Ta₂W₂O₁₁ in No. 166, conduction-band electrons by HSE06 + SOC => maximum PF/τ at 600 K with a Seebeck coefficient of at least 100 μV/K in magnitude 11 ×10¹⁰ W/(m K² s)
RbOH·H2O in Cmc21, Rb vacancy by r2SCAN with HSE06 band edges (remark: further charges may be stable) => (0/1-) acceptor level above the valence band 2.32 eV, (0/1-) acceptor level below the conduction band 3.81 eV
Ca2Sn3O8 in C2/m by DFT (r2SCAN) => formation energy from the elements -2.28 eV atom⁻¹
Cs₃CdCl₅ in No. 140 by r2SCAN+rVV10 => √⟨u_c²⟩ of Cs at 298 K 0.190 Å, root-mean-square displacement of cesium perpendicular to the c axis at 298 K 0.161 Å, √⟨u_c²⟩ of Cd at 298 K 0.136 Å, root-mean-square displacement of cadmium perpendicular to the c axis at 298 K 0.173 Å, √⟨u_c²⟩ of Cl at 298 K 0.201 Å, root-mean-square displacement of chlorine perpendicular to the c axis at 298 K 0.191 Å
NiGa(BO₃)₂ in No. 2, absolute temperature 600 K by r2SCAN+U => phonon frequency at 50% of cumulative κ_lat (grain size 100 nm) 132 1/cm, phonon frequency at 90% of cumulative κ_lat (grain size 100 nm) 325 1/cm
YbRh3B2 in P6/mmm by DFT (r2SCAN) => DOS(E_F) 0.65 per eV per atom
ZrMn₂Pt₉ in No. 123 by DFT (r2SCAN) => site-resolved magnetic moment (Zr) -0.03 Bohr magnetons, site-resolved magnetic moment (Mn) 4.11 Bohr magnetons
Sr₃PbNiO₆ in No. 167 by r2SCAN+U => Sr RMS displacement per axis at 298 K 0.077 Å, Pb RMS displacement per axis at 298 K 0.063 Å, Ni RMS displacement per axis at 298 K 0.067 Å, O RMS displacement per axis at 298 K 0.084 Å
ZrNbTe₄ in No. 12 by r2SCAN+rVV10 (remark: the magnetic order is undecided) => largest atomic magnetic moment 0.10 Bohr magnetons, net magnetization 0.01 T, magnitude of the spin polarization at the Fermi level 13 %, energy by which FM order is favored over the best competing order 0.0 meV per magnetic atom
CaSi2B2O8 in Pnma by DFT (r2SCAN) => conduction-band density-of-states effective mass 0.54 m_0, effective DOS N_c (T = 300 K) 1e+19 cm⁻³, energy difference between the first and second conduction bands 0.69 eV, hole eff. mass 15 m_0, m_dh* 16 m_0, effective valence band density of states (300 K) 1.5e+21 cm⁻³
SrNbNO₂ in No. 108, +0.5% axial strain in the [110] direction by SevenNet-l3i5+D3(BJ) (machine-learned potential) => min. optical phonon freq. at Γ (imag. as negative) 102.1 1/cm
Zr₂CuAl in No. 38 by DFT (r2SCAN) => volume per atom 18.7 Å³/atom
BaGa₂TiO₆ in No. 15 by DFT (r2SCAN) => theoretical smallest valence-to-conduction band separation at the same k-point 3.75 eV
tetragonal tantalum in No. 113, (100) slab, Ta-terminated, with 2 Ta beneath by DFT (r2SCAN) => vertical relaxation of surface tantalum (negative towards the centre of the slab) -0.14 Å
WRh₆Sn in No. 123 by DFT (r2SCAN) => wavelength of the dip in reflectivity 410 nm, reflectivity at the dip wavelength 64 %
RbLaIn₄I₈ in No. 1 by DFT (r2SCAN) => r2SCAN-calculated ε_inf 5.67
YCuW₂O₈ in No. 13, absolute temperature 300 K by DFT (r2SCAN) => phonon frequency at 50% of cumulative κ_lat (grain size 100 nm) 55 1/cm, phonon frequency at 90% of cumulative κ_lat (grain size 100 nm) 360 1/cm
VCo₂Ga/β-Ga₂O₃(100) contact by r2SCAN with HSE06 band edges (remark: this method failed its lab check) => n-type Schottky barrier 0.51 eV, p-type Schottky barrier 3.68 eV
Ti₂PtPdIn₂ in No. 187 by hybrid DFT (HSE06) => incompressibility 148 GPa
CaPa(PO₄)₂ in No. 2 by DFT (r2SCAN) => net magnetization 0.082 T
BaLaPt₈B₂ in No. 191 by DFT (r2SCAN) => d_NN(Pt–B) 2.20 Å, Pt–Pt nearest-neighbor distance 2.79 Å, d_NN(La–Pt) 3.17 Å, d_NN(Ba–Pt) 3.22 Å
Hg₃CdSe₂Te₂ in No. 25 by DFT (PBEsol) => D_calc 7.432 g cm⁻³, average nearest-neighbor distance 2.701 Å, a 4.475 Å, cell parameter along the b axis 8.944 Å, unit cell dimension c 6.293 Å, ⟨d_NN⟩ (Cd site, 4-fold coordination) 2.726 Å
Ta₅Mo₄Fe in No. 123 by DFT (r2SCAN) => largest magnetic moment from the spin density integrated over an atomic sphere 1.82 Bohr magnetons
wakefieldite (yttrium orthovanadate) by MS2 => volume per atom 13.3 Å³/atom [lab value: volume = 13.28 Å³/atom (diffraction)]